When K2Li2SeTe [P4mm] is calculated with HISS, the volume per atom is 27.1 Å3/atom.
We ran WC on NaAlGeSe4 [I-4] and found that its volume per atom is 26.4 Å3/atom.
We ran r2SCAN+D3(BJ) on C3H12InN [R3m] (at 3 GPa) and found that its volume per atom is 8.5 Å3/atom.
We ran PET-OMAD-S+D3(BJ) (machine-learned potential) on Mg3SeO2 [Cmc21, No. 36] and found that its volume per atom is 14.8 Å3/atom.
When rhombohedral KNbO3 [R3m] is calculated with PET-OMAD-S (machine-learned potential), the volume per atom is 12.9 Å3/atom. Experiment gives KNbO3 (P4mm) a volume of 12.98 Å³/atom (diffraction).
When ZnAs2O4 [P42/mbc, No. 135] is calculated with r2SCAN, the volume per atom is 14.3 Å3/atom. When ZnAs2O4 (P21/c) is measured, the volume is 14.33 Å³/atom (diffraction).
We ran r2SCAN on Hf4Ti2Os4Au3 [I4/mmm, No. 139] and found that its volume per atom is 17.1 Å3/atom.
When CsCl-type BeTi is calculated with PBEsol, the volume per atom is 12.3 Å3/atom.
We ran r2SCAN on Cs2GeCl5Br [I4mm, No. 107] (+3% uniaxial strain parallel to [001]) and found that its volume per atom is 31.8 Å3/atom.
When Sc2HfIr2 [P-3m1, No. 164] is calculated with PBEsol, the volume per atom is 19.3 Å3/atom.
We ran r2SCAN+SOC on Li3VS3Se [R3m, No. 160] and found that its volume per atom is 26.8 Å3/atom.
We ran r2SCAN+U on KNpGeO5 [C2/c, No. 15] and found that its volume per atom is 15.7 Å3/atom.